{"formula": "copper aluminum telluride", "sg": "I-42d", "experimental value": "a = 5.976, c = 11.8 Å (chalcopyrite, 298 K)", "xc": "r2SCAN+D4", "unit-cell parameter a [Å]": 6.017, "c [Å]": 11.957}
{"formula": "FeIr2", "sg": "P2_1/m", "xc": "PBEsol", "unit-cell parameter a [Å]": 3.698, "b-axis length [Å]": 3.779, "c [Å]": 5.932, "calculated density [g/cm^3]": 18.56, "nearest-neighbor distance averaged over all atoms [Å]": 2.620, "∠(a, c) of the conventional cell [degrees]": 108.1}
{"formula": "In4CuO7", "sg": "C2/m", "case": "at 4 GPa", "xc": "r2SCAN", "unit-cell parameter a [Å]": 11.76, "b-axis length [Å]": 3.670, "c [Å]": 9.116, "calculated density [g/cm^3]": 6.797, "nearest-neighbor distance averaged over all atoms [Å]": 2.008, "shortest bond length from In to its first coordination sphere [Å]": 2.035}
{"formula": "graphite (carbon)", "sg": "P6_3/mmc", "experimental value": "a = 2.46, c = 6.74 Å (graphite)", "xc": "BEEF-vdW", "unit-cell parameter a [Å]": 2.465, "c [Å]": 7.405}
{"formula": "TaGaSeCl4", "sg": "C2", "xc": "r2SCAN", "unit-cell parameter a [Å]": 11.25, "b-axis length [Å]": 5.839, "c [Å]": 6.665, "calculated density [g/cm^3]": 3.946, "nearest-neighbor distance averaged over all atoms [Å]": 2.403, "∠(a, c) of the conventional cell [degrees]": 115.0}
{"formula": "Be2Zn3SSe4", "sg": "I-4m2", "case": "P at the S position, 1 in 5", "xc": "HSE06", "unit-cell parameter a [Å]": 3.825, "c [Å]": 27.36, "avg. dopant–NN distance (4 neighbors) [Å]": 2.257, "lattice volume change on a per-atom basis [%]": 0.290}
{"formula": "K2PbHfTe4", "sg": "P2/m", "case": "at 2 GPa", "xc": "HSE06", "unit-cell parameter a [Å]": 7.788, "b-axis length [Å]": 4.312, "c [Å]": 8.263, "calculated density [g/cm^3]": 6.080, "nearest-neighbor distance averaged over all atoms [Å]": 3.062, "shortest bond length from Hf to its first coordination sphere [Å]": 2.865}
{"formula": "36H-SiC", "sg": "P3m1", "experimental value": "a = 3.078, c = 90.65 Å (diffraction); SiC (mixed 4H and 6H, P63mc): density 3.21 g/cm³ (ceramic, sintered with 1.5 wt% C added, about 0.6 wt% O in powder)", "xc": "PBEsol", "unit-cell parameter a [Å]": 3.079, "c [Å]": 90.64, "calculated density [g/cm^3]": 3.221, "nearest-neighbor distance averaged over all atoms [Å]": 1.885, "closest interatomic contact involving silicon [Å]": 1.884}